DFT results

compound  symmetry  system  functional  remark  result  experiment
Pd$_2$InBi  Pbcm  -  DFT (r2SCAN)  -  N(E$_F$) including spin-orbit coupling 0.41 per eV per atom  -
Ca4CeN4  C2/m  -  DFT (r2SCAN)  -  largest phonon frequency in the Brillouin zone 522 cm⁻¹; highest zone-centre LO frequency 517 cm⁻¹; mean phonon frequency 264 cm⁻¹; T$_D$ derived from the average phonon frequency 506 K; widest phononic band gap 0 cm⁻¹; E$_{ZPE}$ 49.0 meV/atom  -
CaGeSeO$_6$  P312  -  DFT (r2SCAN)  -  wavenumber ν̃ of the most intense IR line 526 cm⁻¹; IR intensity of the most intense mode 2765 km/mol; total intensity of the IR-active modes 5805 km/mol; highest polar LO phonon frequency 769 cm⁻¹  -
NaHgAs7O18  R3m  (10-14) surface  r2SCAN+rVV10  -  γ$_{surf}$ 0.79 J m⁻²  -
ordered Ge$_{0.5}$Si$_{0.5}$  P$\bar{6}$m2  at 300 K  DFT (r2SCAN)  -  third-order force as a percentage of the second-order force for classical thermal displacements 14; percent of heat-carrying phonon scattering due to four-phonon processes 8; percent of lattice heat conduction due to interband phonon tunneling 0.00  -
Li$_5$Cr$_2$N$_5$  P$\bar{1}$  -  DFT (r2SCAN)  -  n(Cr 3d) per atom summed over filled states 4.3; centroid of the occupied Cr 3d PDOS (E$_F$ = 0) -4.34 eV; n(N 2p) per atom summed over filled states 4.3; centroid of the occupied N 2p PDOS (E$_F$ = 0) -3.97 eV  -
α-Al$_2$S$_3$  P6$_1$  -  r2SCAN+rVV10  -  theoretical density 2.33 g/cm^3; formation energy ΔE$_{cp}$ relative to the most competing phases 18 meV/atom; E$_{coh}$ 4.58 eV atom⁻¹  density = 2.37 g/cm³, cohesive energy = 4.59 eV per atom (heats of formation)
Tb$_6$Er$_2$YSc$_3$  C2/m  -  DFT (r2SCAN)  -  magnetic moment at the erbium sites with 4f moments omitted -0.29 μ_B; magnetic moment at the yttrium sites with 4f moments omitted -0.34 μ_B  -
CsHoCdTe$_3$  Cmcm  Cd on the Cs site  r2SCAN+rVV10 with HSE06 band edges  4f levels left out  acceptor level (0/−1) above E$_v$ 0.90 eV; acceptor level (0/−1) below E$_c$ 1.29 eV  -
HfMoN$_2$  P$\bar{6}$m2  -  DFT-PBEsol  -  lowest zone-center optical phonon frequency (negative if imaginary) 155.0 cm⁻¹  -
AgCu3In4Te8  P1  -  r2SCAN with spin–orbit coupling  The undoped crystal's own electrons and holes change the coefficient by 10 μV/K or more up to 10¹⁸ per cm³ at 600 K and up to 10¹⁹ at 900 K, and the second set's often at heavier doping and lower temperature too. Those values, of which some even have their sign reversed, hang on the gap, and on giving electrons and holes the same relaxation time. r2SCAN usually makes a gap too narrow. HSE06 gives these bands a gap of 0.75 eV  undoped Seebeck coefficient at 300 K -398 uV/K; undoped Seebeck coefficient at 600 K -193 uV/K; undoped Seebeck coefficient at 900 K -137 uV/K  -
Ag$_2$P$_2$O$_7$  C2/c  -  r2SCAN and HSE06  -  ε$_∞$ 4.04; ionic part of the relative permittivity 3.31; refractive index (RI) 2.01; Δn 0.214; normal-incidence reflectivity from ε$_∞$ 0.112; electronic polarisability 17.8 Å³ per formula unit  -
m-ZrO$_2$  -  La–Nb defect pair (La$_{\mathrm{Zr}}$–Nb$_{\mathrm{Zr}}$)  hybrid DFT (HSE06)  the host may rearrange around La_Zr–Nb_Zr(+2); shallow levels aren't counted  highest stable charge state 2 e  -
Ti$_8$AuSn$_2$  C2/m  -  DFT (r2SCAN)  -  resistivity–mean free path product along the worst axis 53.0 ×10⁻¹⁶ Ω m²  -
Cd$_2$As$_3$I  C2/c  n-type conduction  HSE06 with spin–orbit coupling  -  thermopower S with 1e+18 carriers/cm³ at 900 K -562 uV/K; thermopower S with 1e+19 carriers/cm³ at 900 K -366 uV/K; thermopower S with 1e+20 carriers/cm³ at 900 K -188 uV/K; thermopower S with 1e+21 carriers/cm³ at 900 K -68 uV/K  -
Sc2O2Se  P-3m1  -2% uniaxial strain along [0001]  DFT-PBEsol  without LO-TO splitting  top zone-centre optical mode 505 cm⁻¹  -
NaMnGe2O6  C2/c  -  r2SCAN+U  -  second-order elastic constant C$_{44}$ 53.2 GPa; second-order elastic constant C$_{55}$ 23.5 GPa; second-order elastic constant C$_{66}$ 53.7 GPa; second-order elastic constant C$_{15}$ 14.0 GPa; second-order elastic constant C$_{25}$ 23.3 GPa; second-order elastic constant C$_{35}$ 12.9 GPa  -
Hf2Pd3Cu  P4mm  -  DFT (r2SCAN)  -  V/N 16.4 Å³/atom  -
Ag5Sb4  I4/mmm  -  DFT (r2SCAN)  -  ε′(633 nm) -11; imaginary part of the dielectric constant at a wavelength of 633 nm 23  -
W$_2$Mo$_2$CrC$_5$  Amm2  -4.5% biaxial strain in the (001) plane  DFT (LDA)  -  density of electronic states g(E) within roughly 0.2 eV on either side of the Fermi level 0.204 states/eV per atom  -
InSbSi$_2$Te$_6$  P312  -  hybrid DFT (HSE06)  -  calculated E$_{gap}$ 0.56 eV  -
Rb$_4$Mg$_3$H$_{10}$  Cmce  Mg interstitial, in equilibrium with the phases into which the crystal would decompose  r2SCAN with HSE06 band edges  further charges may be stable  formation energy ΔE$_f$ with the Fermi level at the center of the bandgap 1.47 eV  -
C$_{10}$H$_{12}$CuN$_4$O$_4$ (010) surface  P2$_1$/c  H termination above C, H, C, H, C and N  r2SCAN+rVV10  -  m$_{loc}$ of the uppermost Cu sites 0.65 μ_B  -
V8Ru  R-3  -  DFT (r2SCAN)  the magnetic order is undecided  magnetic moment 0.07 μ_B/atom  -
Ta$_4$Nb$_5$Pd$_2$  P$\bar{1}$  -  DFT (r2SCAN)  -  calculated E$_{gap}$ with SO coupling 0.00 eV  -
CaIn$_2$  P6$_3$/mmc  holes in the valence band  HSE06 with spin–orbit coupling  -  thermopower S with 1e+18 carriers/cm³ at 600 K -24 uV/K; thermopower S with 1e+19 carriers/cm³ at 600 K -24 uV/K; thermopower S with 1e+20 carriers/cm³ at 600 K -21 uV/K; thermopower S with 1e+21 carriers/cm³ at 600 K 15 uV/K  -
Ga$_3$Al$_3$Sb$_2$PAs$_3$  Cm  +3% uniaxial strain along [100]  GW (G0W0 from r2SCAN)  -  calculated minimum vertical band gap 1.752 eV  -
Hf2SnO5  P21/c  -  DFT (r2SCAN)  -  modulus of rigidity (G) 40 GPa; Young's modulus E 95 GPa  -
orthorhombic Bi$_2$SiO$_5$  Cmc2$_1$  -  the RPA on the bulk modulus (on r2SCAN's orbitals)  -  B$_0$ (RPA) 80 GPa  Bi2SiO5 (monoclinic ferroelectric, Cc): bulk modulus = 69 GPa (300 K, high-pressure synchrotron powder XRD)
MnIrCuGa  F$\bar{4}$3m  -  DFT (r2SCAN)  -  imaginary part of the interband dielectric function at 0.5 eV 34; imaginary part of the interband dielectric function at 0.75 eV 35; imaginary part of the interband dielectric function at 1 eV 29; imaginary part of the interband dielectric function at 1.25 eV 33; imaginary part of the interband dielectric function at 1.5 eV 29; imaginary part of the interband dielectric function at 2 eV 19  -
TlPSSe$_2$  Immm  -  B3PW91  -  lowest zone-center optical phonon frequency (negative if imaginary) 14.23 cm⁻¹  -
CdZn$_4$Se$_4$S  Imm2  n-type conduction  HSE06 with spin–orbit coupling  -  thermopower S with 1e+18 carriers/cm³ at 900 K -391 uV/K; thermopower S with 1e+19 carriers/cm³ at 900 K -203 uV/K; thermopower S with 1e+20 carriers/cm³ at 900 K -69 uV/K  -